First-principles data

DFT (r2SCAN) run on PtBe₂ (No. 225) finished: mean atomic volume = 12.6 Å³/atom
optB88-vdW run on CsCl-type MgPd (No. 221) finished: mean atomic volume = 15.9 Å³/atom; vs measured: volume = 15.78 Å³/atom (diffraction)
PET-OMat-S (machine-learned potential) run on SiSn (P-6m2), +0.75% biaxial strain in the (0001) plane finished: mean atomic volume = 28.3 Å³/atom
DFT (PBE) run on ScZrCu4Sn2 (P-6m2) finished: mean atomic volume = 17.2 Å³/atom
DFT (r2SCAN) run on rock-salt strontium sulfide, P = 6 GPa finished: mean atomic volume = 25.2 Å³/atom; vs measured: SrS (Fm-3m) at ambient pressure: volume = 27.26 Å³/atom (diffraction)
DFT (PBEsol) run on TlTe₂ (No. 164) finished: mean atomic volume = 30.6 Å³/atom
DFT (r2SCAN) run on CsLiW₃O₉ (No. 187) finished: mean atomic volume = 13.3 Å³/atom
r²SCAN+rVV10 run on KC₄Bi₂ (No. 11) finished: mean atomic volume = 21.8 Å³/atom
DFT (LDA) run on MgZn₂O₃ (No. 139), -2.25% [001] uniaxial strain finished: mean atomic volume = 9.2 Å³/atom
DFT (r2SCAN) run on Sr₃Pd₂Bi₂S (No. 166) finished: mean atomic volume = 29.0 Å³/atom
DFT (r2SCAN) run on antifluorite Mg2Sn (Fm-3m) finished: mean atomic volume = 25.8 Å³/atom; vs measured: volume = 25.73 Å³/atom (diffraction)
r²SCAN+U run on MnNp₂O₆ (No. 71) finished: mean atomic volume = 12.3 Å³/atom
r²SCAN+rVV10 run on K₃LaTe₆ (No. 167) finished: mean atomic volume = 39.1 Å³/atom
DFT (PBEsol) run on NaNCO (R3m) finished: mean atomic volume = 14.3 Å³/atom; vs measured: volume = 13.93 Å³/atom (diffraction)
DFT (r2SCAN) run on antifluorite potassium oxide finished: mean atomic volume = 21.5 Å³/atom; vs measured: volume = 22.22 Å³/atom (diffraction)
LAK run on niobium, biaxial ε_∥ = +1.5%, (001) plane finished: mean atomic volume = 19.6 Å³/atom; vs measured: unstrained Nb (Im-3m): volume = 18.07 Å³/atom (diffraction)
DFT (r2SCAN) run on AgAcO₂ (No. 166) finished: mean atomic volume = 21.2 Å³/atom
DFT (r2SCAN) run on RbHTeO₃ (No. 2) finished: mean atomic volume = 17.1 Å³/atom
r²SCAN+rVV10 run on Cs3MnI5 (I4/mcm) finished: mean atomic volume = 46.1 Å³/atom
PET-OMat-S (machine-learned potential) run on spinel zinc indate (No. 227) finished: mean atomic volume = 13.2 Å³/atom
DFT (r2SCAN) run on CaCl₂F₈ (No. 125) finished: mean atomic volume = 16.9 Å³/atom
r²SCANh run on ScW₂C (No. 139) finished: mean atomic volume = 14.7 Å³/atom
DFT (r2SCAN) run on L12 YPt₃ (No. 221) finished: mean atomic volume = 17.2 Å³/atom; vs measured: volume = 16.93 Å³/atom (diffraction)
PET-OMat-S (machine-learned potential) run on Al₂NP (No. 26) finished: mean atomic volume = 15.0 Å³/atom
DFT (r2SCAN) run on TaHfC₂ (No. 123) finished: mean atomic volume = 11.7 Å³/atom
DFT (PBE) run on WC-type tantalum nitride, +1.5% [11̄00] uniaxial strain finished: mean atomic volume = 11.0 Å³/atom; vs measured: unstrained TaN (P-6m2): volume = 10.78 Å³/atom (diffraction)
DFT (PBEsol) run on sodium chloride finished: mean atomic volume = 21.9 Å³/atom; vs measured: volume = 22.42 Å³/atom (295 K, diffraction)
DFT (LDA) run on SrLa₂Cd₂H₂ (No. 139) finished: mean atomic volume = 22.7 Å³/atom
r²SCAN+rVV10 run on NdYSbTe₃ (No. 129) finished: mean atomic volume = 29.3 Å³/atom
DFT (r2SCAN) run on Ca₄MnO₅ (No. 166) finished: mean atomic volume = 13.1 Å³/atom
DFT (LDA) run on CsNbS₃ (No. 221) finished: mean atomic volume = 22.6 Å³/atom
DFT (r2SCAN) run on indium(I) iodide (No. 63) finished: mean atomic volume = 37.8 Å³/atom; vs measured: volume = 37.20 Å³/atom (diffraction)